First-principles data

We ran r2SCAN+rVV10 on monoclinic AuRhTe₄ (P2/m) and found that its ωp is 2.11 eV, its √⟨v_F²⟩ is 4.44 ×10⁵ m/s, its ρλ is 51.2 ×10⁻¹⁶ Ω m², its lowest free-carrier plasma energy is 1.33 eV, its Drude plasma energy (maximum over directions) is 2.52 eV and its ρλ along the most favorable axis is 37.7 ×10⁻¹⁶ Ω m².
When RbCaInCl4 (I4mm) is calculated with r2SCAN+rVV10, the distance to the convex hull is 71 meV atom⁻¹, the cohesive energy (E_coh) is 3.67 eV atom⁻¹ and the mass density is 2.84 g/cm3.
When triclinic PuSe₂Br₂ (P-1) is calculated with r2SCAN+rVV10, the calculated direct band gap is 0.48 eV and the calculated band gap including spin-orbit coupling is 0.49 eV.
When orthorhombic Ba₃SrSi₂ (Pmc2₁) is calculated with r²SCAN, the electron effective mass mn* (density of states) is 0.60 m_e, the conduction band effective density of states Nc at 300 K is 1.2e+19 cm⁻³, the energy of the next conduction band above the lowest one is 0.53 eV, the effective mass of holes is 0.82 m_e, the mdh* is 1.0 m_e and the Nv at 300 K is 2.5e+19 cm⁻³.
We ran r2SCAN+rVV10 on YCuTe2 (P2/m) and found that its electron effective mass mn* (density of states) is 0.30 m_e, its conduction band effective density of states Nc at 300 K is 4.2e+18 cm⁻³, its energy of the next conduction band above the lowest one is 0.58 eV, its effective mass of holes is 0.43 m_e, its mdh* is 0.79 m_e and its Nv at 300 K is 1.8e+19 cm⁻³.
We ran r²SCAN on trigonal MnCo₃GaAl (P3m1) and found that its mass density is 7.80 g/cm3, its energy relative to the most stable decomposition products is 15 meV atom⁻¹, its cohesive energy (E_coh) is 4.29 eV atom⁻¹ and its electronic density of states at the Fermi level N(EF) is 0.27 per eV per atom.
We ran r²SCAN on tetragonal Ca₂Cu₆As₅ (I4/mmm) and found that its cell volume per atom is 17.1 Å³/atom.
We ran GGA-PBEsol on monoclinic Y₈ON (C2) ((010) in-plane biaxial strain of +3%) and found that its cell volume per atom is 28.3 Å³/atom.
When Cu3SbSe4 (P-43m) is calculated with GGA-PBEsol, the cell volume per atom is 22.2 Å³/atom. Experimentally, Cu3SbSe4 (I-42m) has a volume of 22.59 Å³/atom (diffraction).
We ran r2SCAN+rVV10 shifted to the HSE06 gap on rhombohedral Sr₆P₃N (R-3) and found that its n∞ is 2.46, its electronic contribution to the dielectric constant is 6.03, its index of refraction at 589 nm is 2.88, its optical anisotropy Δn in the long-wavelength limit is 0.010, its birefringence Δn at 589 nm is 0.048 and its direct absorption edge (α = 1 μm⁻¹) is 1.93 eV.
We ran r²SCAN on orthorhombic SrAlO(BO₃) (Pccn) and found that its Froehlich coupling parameter of the electron polaron is 3.01, its electron polaron stabilization energy is 167 meV, its e⁻ polaron eff. mass is 0.97 m_e and its averaged LO-phonon energy ELO is 53 meV.
We ran r²SCAN on orthorhombic MgAuO₂ (Cmmm) (evaluated at temperature T = 300 K) and found that its frequency ω at which the normalized cumulative κL reaches 50% is 73 cm^-1 and its frequency ω at which the normalized cumulative κL reaches 90% is 214 cm^-1.
We ran r²SCAN on ScTi2Cu6 (R-3m) and found that its formation enthalpy is -0.10 eV atom⁻¹.
We ran GW (G₀W₀@r2SCAN) on orthorhombic Sr₂CaMoO₆ (Pmmn) and found that its calculated band gap is 3.95 eV. Measurements on Sr2CaMoO6 (P21/c) find an optical gap of 2.7 eV (at room temperature, from the onset of optical absorption).
We ran LDA on trigonal TaPt₂₇Au₁₇B₆ (P3m1) and found that its mass density is 19.77 g/cm3, its energy relative to the most stable decomposition products is 69 meV atom⁻¹ and its electronic density of states at the Fermi level N(EF) is 0.44 per eV per atom.
When Cu3Ni3S8 (R-3m) is calculated with r²SCAN, the N(EF) is 0.53 per eV per atom.
When MgZrZn (I4mm) is calculated with r²SCAN, the G-modulus is 43.6 GPa, the modulus of elasticity is 109 GPa, the Poisson ratio is 0.25, the mass density is 5.17 g/cm3, the B is 73.0 GPa and the elastic anisotropy (universal index) is 1.2.
When trigonal YMgInGe₂ (P3m1) is calculated with r²SCAN, the N(EF) is 0.092 per eV per atom.
We ran r2SCAN with HSE06 band edges on Nb on InAs(110) (remark: this method failed a lab check: a barrier's change between two contacts on one III–V crystal; this method failed a lab check: a barrier's change between two nitrides or other such compounds on Si or Ge) and found that its ΦBn is -0.27 eV and its ΦBp is 0.52 eV.
We ran r²SCAN on Cs2Pd(NO2)2Cl2 (P-1) and found that its cell volume per atom is 24.4 Å³/atom.
We ran r2SCAN with HSE06 band edges on a fluorine substitutional on oxygen (FO) in orthorhombic Ca₂Al₂Sn₂O₉ (Pbcn) (4c position, (x, y, z) = (0, 0.47, 0.25), growth chemical potentials minimizing the defect's E_form) (remark: further charges may be stable) and found that its defect formation enthalpy with the Fermi energy at midgap is -0.01 eV.
When orthorhombic K₂Ce₂S₅ (Cmce) is calculated with r2SCAN+rVV10 shifted to the HSE06 gap, the n∞ is 2.84, the electronic contribution to the dielectric constant is 8.09, the index of refraction at 589 nm is 3.00, the optical anisotropy Δn in the long-wavelength limit is 0.658, the birefringence Δn at 589 nm is 0.551 and the direct absorption edge (α = 1 μm⁻¹) is 1.46 eV.
We ran HSE06 + spin-orbit coupling on p-type carriers in hexagonal Y₃CuSnS₇ (P6₃) and found that its maximum PF/τ at 300 K is 6.6 ×10¹⁰ W/(m K² s), its maximum PF/τ at 600 K is 11 ×10¹⁰ W/(m K² s) and its maximum PF/τ at 900 K is 12 ×10¹⁰ W/(m K² s).
When the dimolybdenum boride (001) [I4/mcm]/nickel monoaluminide (110) [Pm-3m] interface is calculated with r2SCAN+rVV10, the ideal work of separation is 4.14 J m-2, the shortest interfacial contact distance is 2.49 angstrom and the contact potential difference is 0.03 eV.